AgMg2InTe4 [I-42m] | r2SCAN meta-GGA | ion-clamped dielectric constant (r²SCAN): 6.67
zinc indium selenide [I-4] | r2SCAN meta-GGA | ion-clamped dielectric constant (r²SCAN): 6.88; vs lab value: ZnIn2Se4 (I-4): electronic permittivity = 6.84 (film, nanostructure, transmittance and reflectance)
AlC2P [Pmc21] | r2SCAN meta-GGA | ion-clamped dielectric constant (r²SCAN): 6.78
PtSiS [R3m] | r2SCAN meta-GGA | ion-clamped dielectric constant (r²SCAN): 13.67
Si2Se [Ama2] | r2SCAN meta-GGA | ion-clamped dielectric constant (r²SCAN): 12.08
calcium metavanadate [P-3] | r2SCAN meta-GGA | ion-clamped dielectric constant (r²SCAN): 4.29
HgZnSe2 [I-42d] | r2SCAN meta-GGA | ion-clamped dielectric constant (r²SCAN): 8.96
beryllium telluride [F-43m] | r2SCAN meta-GGA | ion-clamped dielectric constant (r²SCAN): 6.88; vs lab value: electronic permittivity = 7 (zinc blende, 298 K, infrared reflection)
Na23Ag(CN2)12 [Cm] | r2SCAN meta-GGA | ion-clamped dielectric constant (r²SCAN): 2.73
Ba3TiO5 [R3c] | r2SCAN meta-GGA | ion-clamped dielectric constant (r²SCAN): 3.77
lanthanum copper oxyselenide [P4/nmm] | r2SCAN meta-GGA | ion-clamped dielectric constant (r²SCAN): 7.14
Be2SnSiP4 [P-4m2] | r2SCAN meta-GGA | ion-clamped dielectric constant (r²SCAN): 9.34